Within HSE06@PBE, scheelite-type zirconium orthogermanate is found to have a calculated E_g of 5.98 eV.
calcium carbodiimide (CaCN2) (No. 166) ((0001) biaxial strain, ε = +0.8%) was studied in DFT (PBE), where its cell volume per atom equals 15.1 A^3/atom. When unstrained CaCN2 (R-3m) is measured, the volume is 14.54 Å³/atom (diffraction).
AuTiTe5 (Cmcm) was studied in r2SCAN+rVV10, where its current spin polarization P (majority minus minority) equals 0.0 %, its v_F (rms) equals 7.96 10⁵ m/s, its smallest principal plasma frequency equals 0.31 eV, its electron mean free path–resistivity product λρ_0 equals 43.5 10⁻¹⁶ Ω m², its resistivity times electron mean free path along the axis where the product is smallest equals 20.2 10⁻¹⁶ Ω m² and its plasma frequency along the direction where it is highest equals 4.58 eV.
Within r2SCAN+U, U2La2O9 (No. 164) is found to have a formation energy of -3.26 eV per atom.
Within r2SCAN+rVV10 with independent particles and G0W0's gap, where absorption reaches 1 per μm, Nb2BaTe4 (No. 25) (remark: by direct transitions alone, 0.47 eV above the indirect gap) is found to have an absorption onset (α = 1 μm⁻¹) of 0.96 eV.
Within DFT (PBE), CoWOF6 (Cmc21) is found to have a calculated E_g of 0.94 eV.
NaCs2AsO4 (No. 11) was studied in DFT (r2SCAN), where its ε_inf equals 2.75, its frequency of the softest optical mode at the Brillouin-zone center equals 41 cm⁻¹, its top of the phonon spectrum at Γ with the LO–TO correction applied equals 836 cm⁻¹ and its mean wavenumber of the polar vibrational modes equals 97 cm⁻¹.
Within DFT (r2SCAN), Mo3Mg2O8 (No. 186) is found to have a net spin moment of 0.00 μB/atom.
Within DFT (r2SCAN), Sn7Ni2Ce3 (No. 65) is found to have a volumetric mass density of 7.84 g/cm³, a decomposition energy ΔE_d (compound minus competing phases) of -11 meV/atom, an atomisation energy per atom of 4.28 eV per atom and a density of states at the Fermi level of 0.44 per eV per atom.
Within TPSS, Mg2AsBr (No. 166) ((10-10) biaxial strain, ε = -0.5%) is found to have a calculated E_g of 0.85 eV.
An ultrathin sheet of MoSTe (bilayer, parallel stacking, Te over S) was studied in PBE+D3(BJ), where its interlayer binding energy of the bilayer equals 0.376 J m⁻².
MoBi2O6 (No. 41) was studied in hybrid DFT (HSE06), where its calculated E_g equals 3.19 eV. In the lab, MoBi2O6 (Pca21) shows a band gap of 2.7 eV (direct, approximate).